Calculations on HBO2 [Pna21] with r²SCAN+rVV10 yield a volume of 6.7 Å³ per atom. When HBO2 (P21/c) is measured, the volume is 8.79 Å³/atom (183 K, diffraction).
With r2SCAN meta-GGA, we obtain for GaCd2CuTe4 [#82] a net magnetic moment of 0.00 μB per atom.
With DFT (PBEsol), we obtain for Sc3LaO6 [#44] (+1% equibiaxial strain in (010), other strain components zero) a hole mass (harmonic mean over directions) of 1.079 m_e, an energy relative to the unstrained cell of 2.884 meV/atom and a mean in-plane stress, positive in tension of 4.095 GPa.
Calculations on SnIn4Zn3Sr2 [#115] with r2SCAN meta-GGA yield a states at the Fermi level of 0.25 per eV per atom.
With HSE06 hybrid DFT, we obtain for Cr on Nb's site in BaNbSbO6 [P-31c] a transition level above valence band (+1/0) of 0.78 eV, a transition level below conduction band (+1/0) of 3.43 eV, a transition level above valence band (0/-1) of 1.92 eV, a transition level below conduction band (0/-1) of 2.29 eV, a transition level above valence band (-1/-2) of 3.31 eV and a transition level below conduction band (-1/-2) of 0.90 eV.
Calculations on SrNpP2O8 [#64] with r2SCAN meta-GGA yield a hole mass (along a) of 24 m_e.
With HSE06 hybrid DFT, we obtain for Sr2BiSbO2S3 [P-1] (P-1 order with 60% unlike pairs) a formation energy of -1.59 eV per atom.
With r2SCAN meta-GGA, we obtain for Ca2Ni3RhGa4 [P-4m2] a field gradient Vzz (Ca) of -0.30 ×10²¹ V/m², a field gradient's asymmetry (Ca) of 0.95, a quadrupole coupling size (Ca) of 0.299 MHz, a highest NQR line (Ca) of 0.058 MHz, a field gradient Vzz (Rh) of 4.54 ×10²¹ V/m² and a field gradient's asymmetry (Rh) of 0.00.